Simulation summary

With HSE06, we obtain for NaGdTi2O6 [Pmn2_1] a calculated E_g (direct) of 4.06 eV and a calculated SOC-corrected band gap of 3.99 eV.
Calculations on Ag2ZnGeTe4 [I-4] with HSE06 yield a calculated E_g (direct) of 0.90 eV.
With HSE06, we obtain for BeGaF5 [C2/c] a calculated E_g (direct) of 8.93 eV and a calculated SOC-corrected band gap of 8.93 eV.
Calculations on Sc2GeI2 [R-3m] with HSE06 yield a calculated E_g (direct) of 1.18 eV.
Calculations on MnH2S2 [C2/m] with HSE06 yield a calculated E_g (direct) of 1.27 eV.
With HSE06, we obtain for Rb2ZnPd2O6 [C2/m] a calculated E_g (direct) of 2.99 eV and a calculated SOC-corrected band gap of 2.97 eV.
With HSE06, we obtain for Cs2FeBr4 [P-1] a calculated E_g (direct) of 3.59 eV.
Calculations on Cu3AlSiSe5 [Cc] with HSE06 yield a calculated E_g (direct) of 0.64 eV, a calculated SOC-corrected band gap of 0.62 eV, a density ρ of 4.94 g/cm³ and an energy relative to competing phases of 67 meV atom⁻¹.
Calculations on K2ScHCl6 [C2/m] with HSE06 yield a calculated E_g (direct) of 5.38 eV and a calculated SOC-corrected band gap of 5.37 eV.
Experimentally, LaNbO4 (C2/c) has an optical gap of 4.35 eV (from a fit that allows for excitons, at an unstated temperature, by diffuse reflectance, on a powder). Calculations on fergusonite LaNbO4 [C2/c] with PBE0 yield a calculated E_g (direct) of 6.27 eV.
Calculations on AgGeAsSe3 [Cc] with r2SCAN yield a calculated E_g (direct) of 1.28 eV.
Calculations on ScTaPt2Sn2 [Pmn2_1] with HSE06 yield a calculated E_g (direct) of 1.17 eV, a calculated SOC-corrected band gap of 0.96 eV and a calculated E_g^dir (with SOC) of 1.12 eV.
With r²SCAN+U, we obtain for CuSn(BO3)2 [P-1] a calculated E_g (direct) of 2.35 eV and a calculated SOC-corrected band gap of 2.33 eV.
With HSE06, we obtain for Ag2MgCoF6 [P2_1/c] a calculated E_g (direct) of 3.26 eV.
With HSE06, we obtain for Na3Au5S4 [R-3m] a calculated E_g (direct) of 3.21 eV.
Calculations on Rb3SmSc2Te6 [C2/m] with HSE06 (remark: 4f levels left out) yield a calculated E_g (direct) of 2.43 eV.
Calculations on post-perovskite CaPtO3 with HSE06 yield a calculated E_g (direct) of 3.21 eV, a calculated SOC-corrected band gap of 3.14 eV and a calculated E_g^dir (with SOC) of 3.22 eV.
Calculations on AgNiCrF6 [P-31c] with HSE06 yield a calculated E_g (direct) of 4.72 eV.
With HSE06, we obtain for NiHfF6 [R-3] a calculated E_g (direct) of 6.62 eV and a calculated SOC-corrected band gap of 6.57 eV.
Calculations on K3Nd2HoO6 [C2/m] with HSE06 (remark: 4f levels left out) yield a calculated E_g (direct) of 5.33 eV.
With HSE06, we obtain for Sr2TmWO6 [C2/m] (remark: 4f levels left out) a calculated E_g (direct) of 1.29 eV.
With r2SCAN, we obtain for ThV2O6(SeO3) [Pbcm] a calculated E_g (direct) of 2.57 eV and a calculated SOC-corrected band gap of 2.55 eV.
Calculations on Ba3Pb2(BO3)3Br [C222_1] with HSE06 yield a calculated E_g (direct) of 4.31 eV, a calculated SOC-corrected band gap of 3.72 eV and a calculated E_g^dir (with SOC) of 3.78 eV.
With HSE06, we obtain for Mg4Zn3Sb2O12 [C2/c] a calculated E_g (direct) of 3.63 eV, a calculated SOC-corrected band gap of 3.63 eV and a calculated E_g^dir (with SOC) of 3.63 eV.
With HSE06, we obtain for thortveitite-type magnesium diarsenate a calculated E_g (direct) of 5.52 eV and a calculated SOC-corrected band gap of 5.52 eV.
In the lab, LiTaO3 (R3c) shows a smallest direct gap of 4.9 eV (298 K). With HSE06, we obtain for ferroelectric LiTaO3 [R3c] a calculated E_g (direct) of 5.46 eV.
Experiment gives Ba4Sb2SiSe11 (Cmc21) a band gap of 1.43 eV (orthorhombic). With HSE06, we obtain for Ba4Sb2SiSe11 [Cmc2_1] a calculated E_g (direct) of 1.78 eV and a calculated SOC-corrected band gap of 1.72 eV.
Calculations on C14H24CuN2O10S4 [P-1] with r²SCAN+rVV10 yield a calculated E_g (direct) of 2.07 eV.
With GW (G0W0 from r²SCAN), we obtain for pentahydrite (MgSO4·5H2O) a calculated E_g (direct) of 9.48 eV, a quasiparticle residue at the top of the valence band of 0.82 and a quasi-particle pole strength at the conduction band bottom of 0.88.
Calculations on InCrSe3 [P2_1/m] with r²SCAN+rVV10 yield a calculated E_g (direct) of 1.13 eV.